When C14 HfFe₂ (space group No. 194) is calculated with r²SCAN, the log moment slope with log volume is 1.12 and the hydrostatic bulk modulus is 150 GPa.
When Mg vacancy in Mg2PN3 (space group Cmc21) is calculated with r²SCAN with HSE06 band edges (remark: further charges may be stable), the zero phonon line (electron capture at charge -1) is 3.45 eV, the relaxation energy (electron capture at charge -1) is 0.96 eV, the mean phonon energy (electron capture at charge -1) is 81 meV, the lower bound on the Huang Rhys factor (electron capture at charge -1) is 11.9, the classical barrier to nonradiative capture (electron capture at charge -1) is 1.60 eV and the emission peak if radiative (electron capture at charge -1) is 2.48 eV.
When Ba₃ZnIr₂O₉ (space group No. 194) is calculated with r²SCAN, the energy of formation is -1.94 eV per atom.
We ran r²SCAN on Mn₂NiZn (space group No. 99) and found that its energy of formation is -0.18 eV per atom.
We ran r²SCAN with HSE06 band edges on ZrSi on top of Cd₂SeTe(001) (remark: this method failed a lab check: a barrier's change between two contacts on one III–V crystal; this method failed a lab check: a barrier's change between two nitrides or other such compounds on Si or Ge) and found that its electron barrier is 0.197 eV and its hole barrier is 0.900 eV.
We ran r²SCAN on MoPt₂ (space group No. 71) (uniaxial strain ε = -2% along [010]) and found that its lattice constant a is 2.784 Å, its lattice constant b is 3.876 Å, its lattice constant c is 8.360 Å, its density is 17.89 g/cm³, its mean distance to the nearest neighbour is 2.732 Å and its shortest distance from Mo to its first shell of neighbours is 2.748 Å. When MoPt2 (Immm) is measured, a = 2.765, b = 3.938, c = 8.296 Å (diffraction, on the paper's own axes).
When Ag6Mn3Cl14 (space group P3) is calculated with r²SCAN+U, the magnetisation is 0.27 T and the spin polarisation at Fermi level is 79 %.
When Fr₃TlF₆ (space group No. 14) is calculated with r²SCAN, the field gradient Vzz (Tl) is 1.82 ×10²¹ V/m² and the field gradient's asymmetry (Tl) is 0.47.
When melt-quenched amorphous Al-Si-B-O-N (cation ratio Al:Si:B = 60:32:8, N/(N+O) = 0.5) is calculated with r²SCAN+rVV10 (remark: a learned potential made the glass), the electronic dielectric constant is 3.36 and the static dielectric constant is 7.74.
When electrons in cubic K2SiF6 (space group Fm-3m) is calculated with r²SCAN + SOC, the Seebeck coefficient at 300 K (doping 1e+18 per cm³) is -420 μV/K, the Seebeck coefficient at 300 K (doping 1e+19 per cm³) is -228 μV/K and the Seebeck coefficient at 300 K (doping 1e+20 per cm³) is -76 μV/K.
We ran r²SCAN on Ga3AlSb4 (space group P-43m) (remark: doubtful: the differences between the cells may be largely numerical noise or rounding) and found that its lowest optical phonon at the zone centre (negative if imaginary) is 41.10 cm⁻¹.
When RuNi₂Pt₂Pd (space group No. 123) is calculated with LDA, the net moment is 0.19 μB per atom.
When KBaInH₆ (space group No. 216) is calculated with HSE06, the volume is 15.2 Å³ per atom.
When BaPd₂Bi₂ (space group No. 129) is calculated with r²SCAN+rVV10, the interband ε2 (3 eV) is 9.3 and the interband ε2 (5 eV) is 7.0.
When CoPO4 (space group P21/c) is calculated with r²SCAN+U, the computed band gap is 1.60 eV.
We ran r²SCAN+rVV10 on Ba2Pd4SnBi3 (space group P-4m2) and found that its field gradient Vzz (Ba) is -1.65 ×10²¹ V/m², its field gradient's asymmetry (Ba) is 0.36, its quadrupole coupling size (Ba) is 9.39 MHz, its highest NQR line (Ba) is 4.79 MHz, its field gradient Vzz (Sn) is -15.6 ×10²¹ V/m² and its field gradient's asymmetry (Sn) is 0.00.
When the 2D heterostructure MoTe₂/GeSe is calculated with r²SCAN+rVV10, the binding energy is 20.21 meV/Å², the spacing is 3.524 Å and the interface dipole is -0.084 eV.
We ran HSE06 + SOC on Li₇Sn₂ (space group No. 65) and found that its undoped conductivity over relaxation time (c, 300 K) is 270 ×10¹⁸ per Ω m s, its undoped conductivity over relaxation time (c, 600 K) is 270 ×10¹⁸ per Ω m s and its undoped conductivity over relaxation time (c, 900 K) is 270 ×10¹⁸ per Ω m s.
We ran r²SCAN+U+rVV10 on TlMnAcBr₆ (space group No. 163) and found that its net moment is 0.00 μB per atom.
We ran r²SCAN+rVV10 on single-layer MoS₂ contacted by Pd(111) and found that its unrelaxed work of separation is 1.39 J/m², its spacing is 2.26 Å, its work function of the contact is 5.33 eV and its change of vacuum level on adding the sheet is -0.227 eV.
When Y5Ru4Ni (space group P4/mmm) is calculated with r²SCAN+rVV10, the energy of formation is -0.33 eV per atom.
We ran r²SCAN on V6C2N (space group P-31m) and found that its unscreened plasma energy of free electrons is 3.29 eV, its least unscreened plasma energy over polarisations is 2.89 eV, its lowest plasmon is 13.56 eV, its sunlight absorbed by an opaque piece is 41 %, its daylight through a 10 nm film is 16 % and its width of hyperbolic range is 0.00 eV.
We ran r²SCAN on In₂CrS₄ (space group No. 74) and found that its largest spin moment within a sphere is 3.32 μB, its mean spin splitting in the top 1 eV of filled states is 0.033 eV, its mean spin splitting in the bottom 1 eV of empty states is 0.053 eV, its largest spin polarisation of a current is 23 % and its best other order less best altermagnet is 3.4 meV per magnetic atom.
We ran rev-vdW-DF2 on HfZrSn2S4Se4 (space group C2/m) (on the lattice of HfZrTi2S4Se4) and found that its density of states within about 0.4 eV of the Fermi level is 0.110 states/eV per atom.